Computed values

Compound	Symmetry	Case	Theory	Computed bandgap [eV]	experimental value
ordered K$_{0.25}$Na$_{0.75}$H	Pm$\bar{3}$m, No. 221	-	HSE06+D3	4.0	-
NbHfHS$_{4}$	P3m1, No. 156	-	DFT-HSE06	1.4	-
Ga$_{2}$AlP$_{3}$	P3m1, No. 156	-	PBE0@PBE	2.9	-
FeSr$_{2}$Si$_{2}$O$_{7}$	P$\bar{4}$2$_{1}$m, No. 113	-	DFT-r2SCAN	1.1	-
AlN	-	(0001) plane strained biaxially by -1%	DFT-HSE06	5.7	unstrained AlN (wurtzite, P63mc): band gap 6.1 eV (0 K)
wurtzite InAs	-	-	DFT-HSE06	0.5	InAs (wurtzite, P63mc): band gap 0.44 eV (nanostructure, 300 K, polarized photocurrent spectroscopy)
CoNpB$_{4}$	P4/mmm, No. 123	-	DFT-r2SCAN	0.0	-
Sn2SSe3	Pm	-	HSE06@PBE	1.2	-
InP(110) slab	-	18.7 Å thick film	DFT-PBEsol	0.9	bulk InP (sphalerite, F-43m): band gap 1.35 eV (at Γ)
ScAlN2	P4/mmm	+2.4% uniaxial strain along [110]	GW (G₀W₀@PBE)	1.7	-
BeCa$_{2}$N$_{2}$	Ibam, No. 72	-	DFT-HSE06	2.8	-
Cr$_{6}$InTl$_{3}$Rb$_{2}$O$_{24}$	C2/m, No. 12	-	DFT-HSE06	2.9	-